DFT results

[r2SCAN+U+rVV10] TlMnSbI6 (P312, No. 149): formation enthalpy = -0.57 eV per atom
[r2SCAN+U] orthorhombic copper(II) tantalate (Pmmm, No. 47): volume per atom = 11.8 Å³/atom
[r2SCAN] ScMg5In6 (Immm, No. 71): wavelength at the reflectance minimum = 520 nm, reflectivity at the bottom of the spectral dip = 69 %
[r2SCAN] FeAl3 (P42/mnm): ρ = 3.73 g/cc, decomposition energy ΔEd (compound minus competing phases) = 19 meV/atom, E_coh = 4.07 eV per atom; vs measured: FeAl3 (C2/m): density = 3.896 g/cm³
[r2SCAN] skutterudite CeOs4Sb12, recoil-free γ-ray resonance absorption by osmium-189: δ(Os) relative to the ¹⁸⁹Ir source = 0.77 mm/s
[r2SCAN+U] CoThF6 (R-3, No. 148): Co magnetic moment = 2.65 μB
[r2SCAN and r2SCAN+rVV10] ZnInGaTe3S (P1, No. 1): maximum Pockels coefficient r_max = 6.52 pm/V, largest product of the cubed refractive index and the Pockels coefficient = 158 pm/V, largest electro-optic n³r normalised to the permittivity along the field = 13.8 pm/V
[HSE06] Cs2PbSi (I41/a): formation enthalpy = -0.17 eV per atom
[HSE06] LiSr2BiS4 (Imma, No. 74): calculated band-gap energy = 2.70 eV
[r2SCAN] KScS2 (R-3m, No. 166): electronic dielectric constant = 5.11, lattice contribution to the static dielectric constant = 7.90, RI = 2.26, Δn = 0.367, optical reflectivity at photon energies below Eg = 0.150, electronic polarizability volume = 12.7 Å³ per formula unit
[r2SCAN] KBi(NO3)Cl3 (P2_1/c, No. 14): nearest-neighbour N–O distance = 1.25 Å, nearest-neighbour Bi–Cl distance = 2.57 Å, nearest-neighbour K–O distance = 2.82 Å
[r2SCAN+U] CuRh3O6 (Cmmm, No. 65): Cu 3d partial density of states at the Fermi level per eV per Cu atom = 0.021, Rh 4d partial density of states at the Fermi level per eV per Rh atom = 0.83, O 2p partial density of states at the Fermi level per eV per O atom = 0.27
[r2SCAN+SOC] Ca2Bi2O2Se3 (C2/m, No. 12), n-type carriers (remark: The undoped crystal's own electrons and holes change the coefficient by 10 μV/K or more up to 10¹⁹ per cm³ at 900 K, and the second set's often at heavier doping and lower temperature too. Those values hang on the gap, and on giving electrons and holes the same relaxation time. r2SCAN usually makes a gap too narrow. HSE06 gives these bands a gap of 0.97 eV): Seebeck coefficient at 600 K and a carrier concentration of 1e+18 cm⁻³ = -663 μV K⁻¹, Seebeck coefficient at 600 K and a carrier concentration of 1e+19 cm⁻³ = -468 μV K⁻¹, Seebeck coefficient at 600 K and a carrier concentration of 1e+20 cm⁻³ = -276 μV K⁻¹, Seebeck coefficient at 600 K and a carrier concentration of 1e+21 cm⁻³ = -110 μV K⁻¹
[r2SCAN] La2Rh4Ge3Sb (P-4m2): ε2 at 0.5 eV excluding the intraband (Drude) term = 56, ε2 at 0.75 eV excluding the intraband (Drude) term = 39, ε2 at 1 eV excluding the intraband (Drude) term = 32, ε2 at 1.25 eV excluding the intraband (Drude) term = 33, ε2 at 1.5 eV excluding the intraband (Drude) term = 18, ε2 at 2 eV excluding the intraband (Drude) term = 13
[r2SCAN+U] Cu6CoO8 (Fm-3m, No. 225): ε2 at 3 eV excluding the intraband (Drude) term = 7.5, ε2 at 5 eV excluding the intraband (Drude) term = 2.8
[r2SCAN] Pd4Ag3 (I4/mmm, No. 139): DOS at EF = 0.56 per eV per atom
[AM05] Sn3SiGe4 (Cm, No. 8): calculated band-gap energy = 0.00 eV
[r2SCAN+U] Rb2NaCrF6 (Fm-3m): G = 29 GPa, modulus of elasticity = 73 GPa
[r2SCAN] LaNiCuGaSn (P4/nmm, No. 129): number of electrons in occupied 5s states per Sn atom = 1.4, centre of gravity of the occupied Sn 5s states with respect to the Fermi energy = -7.59 eV, number of electrons in occupied 5p states per Sn atom = 3.1, centre of gravity of the occupied Sn 5p states with respect to the Fermi energy = -2.53 eV
[rVV10] orthorhombic bismuth trisulfide, -0.8% uniaxial strain along [001]: calculated band-gap energy = 1.21 eV; vs measured: unstrained Bi2S3 (orthorhombic, Pnma): band gap = 1.3 eV
[r2SCAN+rVV10] C9H15NO7 (Cc, No. 9): nitrogen electric field gradient (Vzz) = 8.71 ×10²¹ V/m², EFG asymmetry parameter η at the N site = 0.19, modulus of the nitrogen nuclear quadrupole coupling e²Qq/h = 4.30 MHz, maximum nitrogen nuclear quadrupole resonance (NQR) frequency = 3.43 MHz
[r2SCAN+SOC] V3Cr2Ni (P4/mmm, No. 123): m_orb(Cr) for M ∥ c = -0.008 μB
[r2SCAN] RuW3Ni2Co2Al8 (Fmmm, No. 69): ρ = 8.729 g/cc, mean nearest-neighbor separation = 2.500 Å, unit cell dimension a = 5.998 Å, lattice parameter b = 11.28 Å, lattice constant c = 12.42 Å, average distance from the Co site to its 14 nearest neighbors = 2.680 Å
[HSE06] TlSn2Br5 (I4/mcm), (001) surface, ending in half a plane of Sn2Br over 2 Br, from the bulk band edges: surface electron affinity (EA) = 3.14 eV
[r2SCAN] HfRh3Al2 (P4/mmm) (remark: metallic, and in good metals electrons carry most of the heat): ratio of bulk to shear moduli (K/G) = 2.14, longitudinal sound velocity vL = 5.69 km/s, transverse acoustic velocity = 3.05 km/s, Debye sound velocity vD = 3.41 km/s, characteristic Debye temperature Θ = 416 K, amorphous limit of the lattice thermal conductivity = 1.1 W/m·K
[r2SCAN+U shifted to the HSE06 gap] V3O2F6 (P-1, No. 2): calculated absorption onset relative to the band gap = 0.00 eV, energy at which direct absorption first reaches 10 per micrometre = 2.28 eV, α_dir(589 nm) = 0.00 per μm, photovoltaic efficiency limit of a 0.5 μm film from direct optical transitions = 18.3 %
[RPBE] L12 YPt3 (Pm-3m, No. 221): formation enthalpy = -0.97 eV per atom; vs measured: formation enthalpy = -347.6 kJ/mol, or -0.9007 eV/atom (direct synthesis calorimetry)
[HSE06+SOC] IrSbSe (Pca2_1, No. 29), n-type carriers: Seebeck coefficient at 900 K and a carrier concentration of 1e+18 cm⁻³ = -610 μV K⁻¹, Seebeck coefficient at 900 K and a carrier concentration of 1e+19 cm⁻³ = -414 μV K⁻¹, Seebeck coefficient at 900 K and a carrier concentration of 1e+20 cm⁻³ = -233 μV K⁻¹, Seebeck coefficient at 900 K and a carrier concentration of 1e+21 cm⁻³ = -128 μV K⁻¹
[r2SCAN+rVV10 and r2SCAN] β-bismuth monoiodide (C2/m, No. 12): Fröhlich α (electrons) = 0.828, electron polaron binding energy = 9.3 meV, polaron effective mass m*p (electron) = 0.25 m0, mean LO phonon frequency ωLO = 12 meV
[r2SCAN] Ba2LaNbO6 (P2_1/c, No. 14): mean atoms-in-molecules (AIM) charge on Ba = 1.58 e, mean atoms-in-molecules (AIM) charge on La = 2.10 e, mean atoms-in-molecules (AIM) charge on Nb = 2.87 e, mean atoms-in-molecules (AIM) charge on O = -1.35 e
[r2SCAN] ErMnSi (Pnma): ρ = 7.49 g/cc, decomposition energy ΔEd (compound minus competing phases) = -8 meV/atom, density of states at the Fermi energy = 0.76 per eV per atom
[r2SCAN+U] Fr3VCl6·4H2O (Immm, No. 71): μ_0M_s = 0.050 T